Calculated properties

- iridium (Ir), at 2.5 GPa: r2SCAN meta-GGA volume per atom 14 Å³/atom; vs lab value: Ir (Fm-3m) at ambient pressure: volume = 14.15 Å³/atom (diffraction)
- TlLaO2 [R3m]: r2SCAN meta-GGA volume per atom 20 Å³/atom